Calculations on Hg2Zn3S4Se [Imm2] with DFT-PBEsol yield a minimum optical phonon frequency ω$_{min}$ at the Γ point (imaginary modes negative) of 24.54 cm^-1, a lattice thermal conductivity at 300 K, averaged over x, y and z of 2.336 W/m-K and an orientation-averaged phonon thermal conductivity at 300 K for isotopically pure material of 2.387 W/m-K.

Calculations on ordered Ge$_{0.5}$Si$_{0.5}$O$_{2}$ [Cmmm, #65] (at 9 GPa) with rigid-ion Morse (force field) yield an atomic volume of 8.6 Å3/atom.

Calculations on Y$_{2}$Ta$_{4}$In$_{3}$C$_{3}$ [C2/c, #15] with DFT (r2SCAN) yield a D(E$_{F}$) of 0.39 per eV per atom.

With DFT (r2SCAN), we obtain for La$_{2}$Zn$_{5}$Si [Cmcm, #63] a L* value of 79, a CIELAB a* of 0.00, a b* value of 0.00 and a chroma C* of 1.

With DFT (r2SCAN), we obtain for Rb$_{3}$Li$_{2}$PdF$_{9}$ [P-3m1, #164] a principal EFG component V$_{zz}$ at the Li site of 0.28 ×10²¹ V/m², a lithium electric field gradient (EFG) asymmetry parameter of 0.00, a modulus of the lithium nuclear quadrupole coupling e²Qq/h of 0.267 MHz and a max. NQR freq. (Li) of 0.133 MHz.

With hybrid DFT (HSE06), we obtain for Na$_{2}$SmSbS$_{4}$ [P2/m, #10] (remark: 4f levels left out) a calculated minimum direct band gap of 2.28 eV, a calculated fundamental gap including spin–orbit effects of 1.95 eV and a calculated SOC-corrected minimum direct gap of 2.23 eV.

With DFT (r2SCAN), we obtain for C on O's site next to N on O's site in monoclinic ZrO2 [P21/c] (remark: a level of C_O–N_O may be missing) a transition level (5+/3+) above E$_{v}$ of 1.61 eV, a triple donor level (3+/2+) above E$_{v}$ of 2.21 eV, a double donor level (2+/+) above E$_{v}$ of 2.48 eV and a transition level (+/3−) above E$_{v}$ of 2.91 eV.

Calculations on Ce$_{4}$OS$_{4}$Cl$_{2}$ [Cmc2$_{1}$, #36] with DFT (r2SCAN) yield a principal EFG component V$_{zz}$ at the O site of 1.25 ×10²¹ V/m², an oxygen electric field gradient (EFG) asymmetry parameter of 0.11, a modulus of the oxygen nuclear quadrupole coupling e²Qq/h of 0.772 MHz, a max. NQR freq. (O) of 0.231 MHz, a principal EFG component V$_{zz}$ at the Cl site of -2.40 ×10²¹ V/m² and a chlorine electric field gradient (EFG) asymmetry parameter of 0.26.

Calculations on AgSbO$_{3}$ [Fd-3m, #227] with vdW-DF2 yield a length of lattice vector a of 10.624 Å. Experiment gives AgSbO3 (Fd-3m) a = 10.25 Å.

With r²SCAN+U, we obtain for Rb$_{7}$EuFe$_{6}$O$_{2}$(PO$_{4}$)$_{8}$ [P-1, #2] a hull distance of 0.0 meV per atom and a calculated density of 3.76 g/cm3.

With DFT (r2SCAN), we obtain for Ba$_{2}$Ir$_{2}$As$_{2}$N [P-1, #2] a DOS at the Fermi level (SOC included) of 0.39 per eV per atom.

With DFT (r2SCAN), we obtain for Sb$_{2}$(SO$_{4}$)$_{3}$ [R-3c, #167] (remark: has imaginary modes; without LO-TO splitting) a highest Γ-point phonon frequency of 1285 cm^-1.

With DFT (r2SCAN), we obtain for Sb in dilute solid solution in Hf$_{15}$SbN$_{8}$ [Imm2, #44] a dopant heat of solution ΔH$_{sol}$ of 3.56 eV, an E$_{sol}$(dopant) at the solubility limit of 4.95 eV, a solute misfit volume ΔV of 3.4 Å3 and a vacancy–solute binding energy E$_{b}$ of 1.91 eV.

With PBE+D3, we obtain for orthorhombic GeS [Pnma] (remark: D3 may have made this false) an atomic volume of 21.4 Å3/atom. Experimentally, it has a volume of 20.54 Å³/atom (diffraction).

Calculations on Hf3Cu6Ga5 [Immm] with DFT (r2SCAN) yield a DOS at the Fermi level (SOC included) of 0.36 per eV per atom.

Calculations on SrMn(CO$_{3}$)$_{2}$ [R-3, #148] with r²SCAN+U yield a per-atom electron population of the occupied Mn(3d) states of 5.2, a centre of gravity of the occupied Mn 3d states with respect to the top of the valence band of -1.94 eV, a per-atom electron population of the occupied C(2p) states of 1.4, a centre of gravity of the occupied C 2p states with respect to the top of the valence band of -6.89 eV, a per-atom electron population of the occupied O(2p) states of 4.9 and a centre of gravity of the occupied O 2p states with respect to the top of the valence band of -4.05 eV.

Calculations on TaTeS [P2$_{1}$/m, #11] with r²SCAN+rVV10 yield an average imaginary part of the interband relative permittivity (800–2500 nm) of 19.

With r²SCAN+rVV10, we obtain for C$_{10}$H$_{4}$Cl$_{8}$N$_{2}$Zn [P4$_{2}$nm, #102] a hull distance of 176 meV per atom, a cohesive energy per atom of 4.57 eV per atom and a calculated density of 2.09 g/cm3.

With hybrid DFT (HSE06), we obtain for a neutral vacancy on the Te sublattice (V$_{\mathrm{Te}}$) in a sheet of RhTeBr (36-atom cell) (remark: doubtful: the moment doesn't fit the electron count, so bands are partly filled on this k-mesh) a calculated E$_{LUMO}$ − E$_{HOMO}$ of 0.000 eV, a total magnetic moment per cell of 1 μB and a largest single-site spin moment (m$_{max}$) of 0.573 μB.

With HSE06+SOC, we obtain for negative charge carriers (e⁻) in Zn$_{2}$NI [Pnma, #62] a maximum power factor per unit relaxation time (PF/τ) at 300 K of 1.8 ×10¹⁰ W/(m K² s), a maximum power factor per unit relaxation time (PF/τ) at 600 K of 5.1 ×10¹⁰ W/(m K² s) and a maximum power factor per unit relaxation time (PF/τ) at 900 K of 9.3 ×10¹⁰ W/(m K² s).

With hybrid DFT (HSE06), we obtain for LiK$_{2}$BiCl$_{6}$ [R3, #146] a calculated band gap of 4.76 eV.

With r²SCAN+rVV10, we obtain for AuSn$_{4}$Te$_{5}$ [I4/mmm, #139] an elastic constant C$_{11}$ of 81.9 GPa, an elastic constant C$_{12}$ of 49.6 GPa, an elastic constant C$_{13}$ of 20.4 GPa, an elastic constant C$_{33}$ of 119 GPa, an elastic constant C$_{44}$ of 11.8 GPa and an elastic constant C$_{66}$ of 58.4 GPa.

With r²SCAN+rVV10, we obtain for Sr5PbTe6 [C2/m] an atomic volume of 36.6 Å3/atom.

With HSE06+SOC, we obtain for negative charge carriers (e⁻) in alpha-B [R-3m, #166] a thermopower S with 1e+18 carriers/cm³ at 900 K of -781 μV K⁻¹, a thermopower S with 1e+19 carriers/cm³ at 900 K of -583 μV K⁻¹, a thermopower S with 1e+20 carriers/cm³ at 900 K of -385 μV K⁻¹ and a thermopower S with 1e+21 carriers/cm³ at 900 K of -194 μV K⁻¹.

With r²SCAN+rVV10, we obtain for C$_{26}$H$_{42}$N$_{4}$ [P-1, #2] an elastic constant C$_{11}$ of 15.4 GPa, an elastic constant C$_{12}$ of 11.0 GPa, an elastic constant C$_{13}$ of 6.4 GPa, an elastic constant C$_{22}$ of 17.0 GPa, an elastic constant C$_{23}$ of 7.9 GPa and an elastic constant C$_{33}$ of 29.8 GPa.

Calculations on a Re substitutional on Ga (Re$_{\mathrm{Ga}}$) in delafossite CuGaO$_{2}$ [R-3m, #166] (14.3% Re) with DFT-PBEsol yield a largest single-site spin moment (m$_{max}$) of 1.268 μB.

With r²SCAN+rVV10 with HSE06 band edges, we obtain for As on Te's site in ScSiTe3 [P-31m] (in the growth that favours it most) a formation energy at the VBM for charge state 0 of 1.64 eV and a formation energy at the VBM for charge state -1 of 1.76 eV.

Calculations on a Co$_{2}$Al(11-20) slab [P-3m1, #164] with DFT (r2SCAN) yield a work function φ of 4.90 eV.

Calculations on IrSe$_{2}$F [R3m, #160] with r²SCAN+rVV10 yield a m$_{h}$ (∥ ab) of 1.4 m_e and a m*$_{h}$,∥c of 2.9 m_e.

Calculations on LaPt$_{6}$Ge$_{3}$Si [P-6m2, #187] with DFT (r2SCAN) yield a La 5d projected DOS at the Fermi level (states/eV per La atom) of 0.29, a La 4f projected DOS at the Fermi level (states/eV per La atom) of 0.037, a Pt 5d projected DOS at the Fermi level (states/eV per Pt atom) of 0.20, a Ge 4s projected DOS at the Fermi level (states/eV per Ge atom) of 0.040, a Ge 4p projected DOS at the Fermi level (states/eV per Ge atom) of 0.15 and a Si 3p projected DOS at the Fermi level (states/eV per Si atom) of 0.25.

With DFT (r2SCAN), we obtain for NbNiSi$_{2}$ [P4/nmm, #129] a first-neighbor distance r(Ni–Si) of 2.30 Å, a Si–Si nearest-neighbor distance of 2.52 Å and a first-neighbor distance r(Nb–Si) of 2.67 Å.

With DFT (r2SCAN), we obtain for Dy [Im-3m] a D(E$_{F}$) of 2.20 per eV per atom.